BLYP run on half-Heusler ZrCoSb (F-43m) finished: B0 = 119 GPa [measured: bulk modulus 135 GPa]
PET-OMat-S (machine-learned potential) run on ordered NiGa0.25Al0.75 (P4/mmm) finished: B0 = 156 GPa
PBEsol run on In3 Pd4 (R-3) finished: B0 = 136 GPa
r2SCAN run on Ag3 S6 Sc2 Y1 (C2/m) finished: B0 = 45 GPa
PET-OMat-S (machine-learned potential) run on InGa3Sb2As2 (P3m1) finished: B0 = 48 GPa
PET-MAD-S 1.6 (machine-learned potential) run on hR24-WB3 finished: B0 = 297 GPa
r2SCAN run on Ge3 Li1 P3 (Pmc2_1) finished: B0 = 38 GPa
r²SCAN+rVV10 run on SrAg2SnSeS3 (P1) finished: B0 = 44 GPa
MACE-MPA-0 (machine-learned potential) run on Al1 O8 Sc1 Ta2 (Imm2) finished: B0 = 197 GPa
r2SCAN run on Nb5 Pd1 (Cmmm) finished: B0 = 185 GPa
r2SCAN run on Cu3 I2 S1 (Imm2) finished: B0 = 52 GPa
r2SCAN run on LaY5Se6 (C2/m) finished: B0 = 82 GPa
r²SCAN+rVV10 run on C14H20N6NiS4 (P-1) finished: B0 = 13 GPa
PBEsol run on Hf3 In3 Sc2 (Immm) finished: B0 = 96 GPa
r²SCAN+rVV10 run on As5 Ca1 La4 (Immm) finished: B0 = 65 GPa
r2SCAN run on Nb1 O5 Sb1 (C2/c) finished: B0 = 203 GPa